Calculated properties

* CuGa$_2$AsSe$_2$ in I$\bar{4}$m2, tetragonal, electrons as charge carriers: r2SCAN + SOC (remark: The undoped crystal's own electrons and holes change the coefficient by 10 μV/K or more up to 10¹⁸ per cm³ at 600 K and up to 10¹⁹ at 900 K, and the second set's often at heavier doping and lower temperature too. Those values hang on the gap, and on giving electrons and holes the same relaxation time. r2SCAN usually makes a gap too narrow. HSE06 gives these bands a gap of 0.82 eV) maximum power factor per unit relaxation time (PF/τ) at room temperature 0.76 ×10¹⁰ W/(m K² s), maximum power factor per unit relaxation time (PF/τ) at 600 K 6.0 ×10¹⁰ W/(m K² s), maximum power factor per unit relaxation time (PF/τ) at 900 K 19 ×10¹⁰ W/(m K² s)
* L12 scandium trialuminide: vdW-DF-cx enthalpy of formation -0.48 eV/atom; vs expt.: formation enthalpy = -174 kJ/mol (L12 ordered cubic, 300 K)
* C$_{17}$H$_{19}$Co in P2$_1$, monoclinic: r2SCAN+rVV10 average partial charge on cobalt by Bader partitioning 0.68 e, average partial charge on carbon by Bader partitioning -0.08 e, average partial charge on hydrogen by Bader partitioning 0.04 e
* PtTi$_2$Te$_6$ in P$\bar{3}$1m, trigonal: r2SCAN+rVV10 principal component of the electric field gradient at the titanium site -2.07 ×10²¹ V/m², η$_Q$(Ti) 0.00, Ti NQCC (absolute value) 12.3 MHz, highest zero-field quadrupole resonance frequency of the Ti nuclei 2.65 MHz, principal component of the electric field gradient at the tellurium site 41.9 ×10²¹ V/m², η$_Q$(Te) 0.24
* ScNiGe in Pnma, orthorhombic: r²SCAN real permittivity ε′ at 633 nm 4.4, Im(ε) at 633 nm 17
* brenkite (Ca$_2$(CO$_3$)F$_2$): r2SCAN+rVV10 volume 11.5 Å^3/atom; vs expt.: volume = 11.82 Å³/atom (diffraction)
* YCoRh in Imma, orthorhombic: r²SCAN slope of ln(magnetic moment) vs. ln(volume) 1.10, bulk modulus B 133 GPa
* Pd$_3$Te$_2$Se$_2$ in C2/m, monoclinic: r²SCAN bare Drude plasma energy 3.39 eV, minimum unscreened plasma energy over polarizations 2.68 eV, position of the lowest plasmon resonance 17.84 eV, plasmonic figure of merit −ε′/ε″ at 633 nm 0.85, solar absorptance at zero transmittance 30 %, visible light transmission (VLT) through a 10 nm film 29 %